CaCu3Ru4O12 (cubic A-site ordered quadruple perovskite, Im-3, Z = 2) by measurement -> unit cell volume 410.2 Å³, or 10.25 Å³ per atom
AsPO5 (P212121, Z = 4, diffraction) by measurement -> unit cell volume 312 Å³, or 11.14 Å³ per atom
H5PbC2SN6Cl (P21/c, 64 atoms per cell, 296 K, diffraction) by measurement -> unit cell volume 785.1 Å³, or 12.27 Å³ per atom
HfN (NaCl type, Fm-3m, 8 atoms per cell, powder, 302 K, X-ray diffraction) by measurement -> unit cell volume 91.73 Å³, or 11.47 Å³ per atom
Re (hcp, P63/mmc, 2 atoms per cell, 293 K) by measurement -> unit cell volume 29.43 Å³, or 14.72 Å³ per atom
CeOs4P12 (filled skutterudite, LaFe4P12 type, Im-3, 34 atoms per cell) by measurement -> unit cell volume 524.1 Å³, or 15.42 Å³ per atom
KY3F10 (KY3F10 type, Fm-3m, 112 atoms per cell) by measurement -> unit cell volume 1538 Å³, or 13.73 Å³ per atom
Ta4GaSe8 (F-43m, Z = 4, quoted from Ben Yaich et al.) by measurement -> unit cell volume 1115 Å³, or 21.45 Å³ per atom